formula  space group  case  functional  remark  result  observed
In₄Pd₂La  Pnma  -  r2SCAN  -  mean atoms-in-molecules (AIM) charge on La 1.41 e; mean atoms-in-molecules (AIM) charge on Pd -0.99 e; mean atoms-in-molecules (AIM) charge on In 0.14 e  -
In₂AsP(001) covered by Y₃Si₅  -  -  r2SCAN with HSE06 band edges  this method failed a lab check: a barrier's change between two contacts on one III–V crystal; this method failed a lab check: a barrier's change between two nitrides or other such compounds on Si or Ge  Schottky barrier to the conduction band -0.20 eV; Schottky barrier to the valence band 0.96 eV  -
BiFeIrO6  P-31c  -  r2SCAN+U  -  O-site Vzz -11.1 ×10²¹ V/m²; O quadrupolar asymmetry parameter ηQ 0.03; abs(CQ) for O 6.88 MHz; highest pure quadrupole resonance frequency of oxygen 2.06 MHz  -
m-ZrO₂  -  C_O center, site multiplicity 4, Wyckoff letter e, coordinates 0.43 0.17 0.66  r2SCAN with HSE06 band edges  further charges may be stable  zero-phonon line for electron capture in charge state +4 2.82 eV; Franck–Condon relaxation energy on electron trapping by the +4 charge state 1.09 eV; mean phonon energy Eph for capture of an electron by the +4 charge state 90 meV; Huang–Rhys factor (lower bound) for electron capture in the +4 charge state 12.0; luminescence peak if a centre of charge +4 captures an electron radiatively 1.73 eV  -
amorphous 65.8SnO₂–26.8Al₂O₃–7.4In₂O₃ (mol%)  -  -  r2SCAN+rVV10  a learned potential made the glass  specific heat capacity in the harmonic approximation at 100 K 0.164 kJ/(kg K); specific heat capacity in the harmonic approximation at 150 K 0.260 kJ/(kg K); specific heat capacity in the harmonic approximation at 200 K 0.339 kJ/(kg K); specific heat capacity in the harmonic approximation at 250 K 0.400 kJ/(kg K); specific heat capacity in the harmonic approximation at 300 K 0.447 kJ/(kg K); specific heat capacity in the harmonic approximation at 400 K 0.509 kJ/(kg K)  -
AgYBaSe₃  Cmcm  -  HSEsol  -  static dielectric constant κ 15.0  -
AuIr₂La₅  I4/mcm  interstitial La (Laᵢ) diffusion, path: the easiest  r2SCAN on a learned potential's paths  -  Em 0.24 eV  -
orthorhombic PtSi(100)/orthorhombic CuSbS₂(001)  -  -  r2SCAN+rVV10 with HSE06 band edges  this method failed a lab check: a barrier's change between two metals on one substrate  Schottky barrier to the conduction band 0.631 eV; Schottky barrier to the valence band 1.01 eV  -
Al₂AsP  P4̄m2  Pᵢ center, optimal growth conditions for forming the defect  r2SCAN with HSE06 band edges  -  energy of formation for net charge +1 with the electron chemical potential at the VBM 2.45 eV; energy of formation for net charge 0 with the electron chemical potential at the VBM 3.43 eV; energy of formation for net charge -1 with the electron chemical potential at the VBM 4.61 eV  -
D022 Pd₃V  I4/mmm  -  r2SCAN  -  bulk modulus K 185 GPa  Pd3V (alloy, Fm-3m): bulk modulus 179.7 GPa (ultrasonic sound velocities at 10 MHz)
Sr₇H₁₂Cl₂  P6̄  temperature: 300 K  r2SCAN  -  a-axis lattice thermal conductivity 4.5 W/(m K); lattice thermal conductivity along [010] 4.5 W/(m K); lattice thermal conductivity along [001] 7.3 W/(m K)  -
GaRb₃P₂  Ibam  -  r2SCAN+rVV10  -  CBM effective mass 0.21 m_e  -